* yttrium magnesium oxide (Y$_3$MgO) (No. 221): isotropic Eliashberg theory in r²SCAN superconducting transition temperature from isotropic Eliashberg theory 0.0 K
* zirconium cobalt silicide (Zr$_4$CoSi) (No. 124): r²SCAN L* 79, a* coordinate in CIELAB color space 1, colour coordinate b* 2, C* (CIELAB color) 3
* intermetallic SrSn$_8$ (No. 139): r²SCAN Sr 4d partial density of states at the Fermi level per eV per Sr atom 0.46, Sn 5s partial density of states at the Fermi level per eV per Sn atom 0.071, Sn 5p partial density of states at the Fermi level per eV per Sn atom 0.47
* bismuth oxytelluride (No. 139): r²SCAN m$_e$* (DOS) 0.32 mₑ, effective conduction band density of states (300 K) 4.6e+18 per cm³, gap to the next-higher conduction band 2.12 eV, effective mass of a hole (m*$_h$) 0.37 mₑ, m*$_{DOS}$,h 2.3 mₑ, 300 K effective density of valence-band states N$_V$ 9e+19 per cm³
* Mg2HgCdSe4 (I-42m): r²SCAN+rVV10 and r²SCAN maximum thickness-shear electromechanical coupling coefficient k² 3.7 %, maximum e$_{31}$,f 0.31 C m⁻², maximum piezoelectric energy-harvesting figure of merit (FOM) 1.0 GPa
* lanthanum trialuminide (No. 221): vdW-DF2 total-energy difference E − E_P63/mmc 175.5 meV per atom
* calcium lead tin telluride (Ca$_2$PbSnTe$_4$) (No. 166): r²SCAN+rVV10 elastic shear modulus 26 GPa, E 65 GPa
* Ti$_5$Si$_3$N (No. 193): r²SCAN Ti 3d partial density of states at the Fermi level per eV per Ti atom 0.68, Si 3p partial density of states at the Fermi level per eV per Si atom 0.077, N 2p partial density of states at the Fermi level per eV per N atom 0.065
* LiNbO3-type ZnTiO3 (R3c), interstitial H: r²SCAN with HSE06 band edges number of unpaired electrons (q = +1) 0.00, number of unpaired electrons (q = 0) 1, number of unpaired electrons (q = -1) 0.00
* intermetallic Mn$_3$Fe$_4$Pd$_3$Ni$_4$ (No. 99), point defect $\mathrm{Cu_{Ni}}$ (site 4 of 4), doped with 25% copper: optB88-vdW DOS near E$_F$ (about ±0.4 eV) 0.960 states/eV per atom, spin polarization near E$_F$ -41.86 %, net spin magnetic moment per cell 24.5 μB, largest single-site spin moment (m$_{max}$) 3.587 μB
* intermetallic CeCoAl (No. 12): r²SCAN Al quadrupolar coupling constant C$_Q$ (absolute value) 7.13 MHz, maximum aluminum nuclear quadrupole resonance (NQR) frequency 1.94 MHz
* lead niobium molybdenum sulfide (PbNb$_2$Mo$_4$S$_{12}$) (No. 58), (010) facet, against: TiO2: band alignment (HSE06, as a correction to r²SCAN+rVV10) CBO with respect to rutile TiO$_2$ (HSE06, lowest-energy surface) 1.51 eV, hole barrier Φ$_h$ from rutile TiO$_2$ at the HSE06 level -3.53 eV, lower of the electron and hole barriers from rutile TiO$_2$ at the HSE06 level -3.53 eV
* intermetallic La$_4$PtIn$_{12}$ (No. 229): r²SCAN Re ε$_r$ at 633 nm wavelength -14, imaginary part of the dielectric function at 633 nm 25
* intermetallic WPtAl (No. 129): LDA (remark: doubtful: it includes the strain energy of another functional's geometry) formation energy from the elements -0.3 eV atom⁻¹
* bismuth tantalum oxide (Bi$_3$TaO$_7$) (No. 2), point defect $\mathrm{O_{i}}$: r²SCAN with HSE06 band edges (remark: further charges may be stable) zero-phonon energy for electron capture at a centre of charge 0 2.69 eV, lattice relaxation energy for electron capture by the 0 charge state 1.20 eV, mean energy of the phonons coupled to electron capture by a center of charge 0 56 meV, classical barrier for electron capture by multiphonon emission at a center of charge 0 0.47 eV, vertical emission energy for radiative electron capture by the 0 state 1.50 eV, PL FWHM (300 K, electron capture, initial charge 0) 0.69 eV
* YScCo2Ge2 (P-3m1): r²SCAN ε$_2$^inter(0.5 eV) 26, ε$_2$^inter(0.75 eV) 22, ε$_2$^inter(1 eV) 19, ε$_2$^inter(1.25 eV) 16, ε$_2$^inter(1.5 eV) 16, ε$_2$^inter(2 eV) 14
* CdCu$_2$I$_2$Br$_2$ (No. 3): r²SCAN+rVV10 hull distance 78 meV per atom, E$_{coh}$ per atom 2.69 eV atom⁻¹, density 5.27 g/cm^3, E$_{form}$ (SOC) -0.473 eV atom⁻¹
* GaAl3As4 (P-43m), As 3d5/2 core level: HSE06 binding energy E$_B$ (E$_{VBM}$ = 0) 39.64 eV
* intermetallic SrRhPtSn$_2$ (No. 129): r²SCAN ε$_2$^inter(3 eV) 6.0, ε$_2$^inter(5 eV) 6.4
* ZnNiRhO4 (Imma): r²SCAN+U elastic shear modulus 61.1 GPa, E 165 GPa, Poisson's ratio σ 0.35, density 6.50 g/cm^3, hydrostatic bulk modulus 182 GPa, A$_U$ 0.30
* zinc monoantimonide (No. 2): r²SCAN+rVV10 unscreened plasma energy of the conduction electrons 1.73 eV, lowest bare plasma energy over all polarisations 0.91 eV, lowest plasmon energy 14.08 eV, solar energy absorption of an opaque layer 54 %, visible transmittance T$_{vis}$ at a film thickness of 10 nm 25 %, hyperbolic spectral bandwidth Δ(ħω) 0.00 eV
* Pd5Bi (C2/m): r²SCAN elastic constant C$_{44}$ 34.6 GPa, elastic constant C$_{55}$ 34.5 GPa, elastic constant C$_{66}$ 41.5 GPa, elastic constant C$_{15}$ 18.9 GPa, elastic constant C$_{25}$ -20.8 GPa, elastic constant C$_{35}$ 4.3 GPa
* BaSnSi3O9 (P-6c2), oxygen vacancy (V_O), 6k position, fractional coordinates 0.42, 0.28, 0.25, growth optimized for forming this defect: r²SCAN with HSE06 band edges (remark: further charges may be stable) defect formation energy E^f for a mid-gap Fermi level 2.91 eV
* C4H6CdClN3O3S (#2): r²SCAN + spin-orbit coupling SOC-induced valence-band spin splitting 0.00 meV, linear-in-k valence-band spin-splitting parameter 0.00 eV Å, energy separation of the spin-split conduction bands 0.00 meV, conduction-band spin-splitting coefficient α 0.00 eV Å
* hafnium cobalt phosphide (HfCo$_2$P$_2$) (No. 139): r²SCAN ε$_2$^inter(0.5 eV) 66, ε$_2$^inter(0.75 eV) 48, ε$_2$^inter(1 eV) 32, ε$_2$^inter(1.25 eV) 31, ε$_2$^inter(1.5 eV) 29, ε$_2$^inter(2 eV) 20
* lead cadmium sulfide (Pb$_2$CdS$_3$) (No. 71), (001) facet, 18.2 Å thick film: LDA (remark: doubtful: it includes the strain energy of another functional's geometry) γ$_{surf}$ 0.5 J/m²
* NbHfAs$_2$Te$_2$ (No. 44): r²SCAN L* 72, a* coordinate in CIELAB color space 1, colour coordinate b* -3, C* (CIELAB color) 3
* film of PrMg$_2$(100) [Fd-3m] on SnF$_3$(100) [Fm-3m]: r²SCAN+rVV10 with HSE06 band edges (remark: this method failed a lab check: a barrier's change between two metals on one substrate; 4f levels left out) n-type Schottky barrier height 0.359 eV, p-type Schottky barrier height 3.61 eV
* wurtzite ZnS (P63mc): r²SCAN elastic shear modulus 35 GPa, E 92 GPa [lab value: shear modulus 33.3 GPa (single crystal), Young's modulus 87.3 GPa (single crystal)]
* barium titanium nitride (Ba$_5$Ti$_2$N$_6$) (No. 2), at T = 600 K: r²SCAN median free path of the heat carriers 5.8 nm, v$_{median}$ of heat-carrying phonons 2.0 km/s, κ-weighted median phonon relaxation time 2.6 ps
* nickel scandium oxide (Ni$_2$Sc$_2$O$_7$) (No. 227), point defect $\mathrm{Sc_{i}}$: r²SCAN with HSE06 band edges ε(+3/+2) − E$_v$ 1.62 eV, E$_c$ − ε(+3/+2) 0.39 eV
* pectolite (NaCa$_2$Si$_3$O$_9$H), point defect $\mathrm{Li_{Ca}}$, 2i, frac. coords. 0.36 0.42 0.15, growth conditions minimizing the defect's E$_{form}$: r²SCAN with HSE06 band edges (remark: further charges may be stable) E$_{form}$ at the VBM (q = 0) 1.55 eV, E$_{form}$ at the VBM (q = -1) 3.69 eV